Formula; Symmetry; Case; Method; Remark; Result; expt.
Ag2Nb3S5F; P63cm; carriers: both; DFT-HSE06; -; "HSE06 conduction-band effective mass in the light-mass direction 0.25 mₑ; maximum eigenvalue of the electron effective mass tensor at the HSE06 level 0.61 mₑ; assured m*_DOS,e (HSE06) 0.91 mₑ; electron complexity factor (HSE06) 3.2; assured electron Fermi-surface complexity factor Nv*K* at the HSE06 level 3.2; min[E_CB2(k) − E_CB1(k)] for k near the CBM (HSE06) 0.25 eV"; -
Ba3Sc4O9; R-3m, No. 166; Ba vacancy (VBa), site 6c at 0 0 0.42; r²SCAN with HSE06 band edges; -; "E(+1/+2) - E_VBM 0.23 eV; E_CBM - E(+1/+2) 4.73 eV; E(0/+1) - E_VBM 0.36 eV; E_CBM - E(0/+1) 4.59 eV; E(−1/0) - E_VBM 0.52 eV; E_CBM - E(−1/0) 4.43 eV"; -
Y2GaRuO6; P21/c, No. 14; -; DFT-r2SCAN; -; "shear modulus 77 GPa; elastic modulus (E) 205 GPa"; -
Cu2HgSnS4; I-42m; La on Hg's site; DFT-HSE06; -; "E(0/+1) - E_VBM 0.69 eV; E_CBM - E(0/+1) 0.00 eV"; -
β-Al0.25Ga1.75O3/β-Al0.75In0.25GaO3 heterostructure on β-Al0.5Ga1.5O3(001); -; -; a dielectric-dependent hybrid+SOC; -; "conduction band discontinuity ΔEc (positive if higher in β-Al0.75In0.25GaO3) 0.218 eV; calculated energy gap of β-Al0.25Ga1.75O3 5.35 eV; calculated energy gap of β-Al0.75In0.25GaO3 5.58 eV"; -
Li2CuW2O8; P-1, No. 2; -; r²SCAN shifted to the HSE06 gap; -; "lowest photon energy with direct absorption coefficient α_dir ≥ 1 μm⁻¹ 3.87 eV; calculated energy difference ΔE (absorption onset minus band gap) 0.16 eV; lowest photon energy with direct absorption coefficient α_dir ≥ 10 μm⁻¹ 4.18 eV; direct absorption coefficient at 589 nm 0.00 per μm; η_max of an ideal 0.5 μm thick solar cell (direct transitions only) 0.1 %"; -
Hf2Ga; P63/mmc; -; DFT-r2SCAN; -; cell volume per atom 19.2 Å3/atom; Hf2Ga (I4/mcm): volume 19.74 Å³/atom (diffraction)
RbBiMnF6; P312, No. 149; -; r²SCAN+U; -; electron effective mass 1.10 mₑ; -
CsTl2IrBr8; P2/m, No. 10; -; r²SCAN+rVV10; -; magnetic moment on the iridium atom 0.40 μ_B; -
BaSrGa2Al2; P4mm; -; DFT-PBEsol; -; electronic density of states near the Fermi level (within about 0.4 eV) 0.350 states/eV per atom; -
Sn4As6P; Cc, No. 9; -; r²SCAN+rVV10; -; E_form 0.04 eV/atom; -
Sc2NbZn; P4/mmm, No. 123; -3.6% biaxial strain in the (100) plane; DFT-r2SCAN; without LO-TO splitting; highest phonon wavenumber at q = 0 (without LO–TO splitting) 247 cm-1; -
ZrS2 (zirconium disulfide); P63mc, No. 186; Al on the Zr site (AlZr); DFT-HSE06; -; "E(−1/+1) - E_VBM 0.42 eV; E_CBM - E(−1/+1) 1.37 eV"; -
CaMg2Sb2; C2/m; -; DFT-PBEsol; -; Debye temperature (elastic) 286.6 K; -
K3SbS3 (potassium thioantimonite); P213, No. 198; -; r²SCAN+rVV10; -; incompressibility 19 GPa; -
Pr3Ni4Ga2; C2/m, No. 12; -; r²SCAN, with independent particles; -; "extinction coefficient k of the film at 193 nm 1.90; n_film(193 nm) 1.37; thickness needed to block 193 nm light to OD 3 58 nm"; -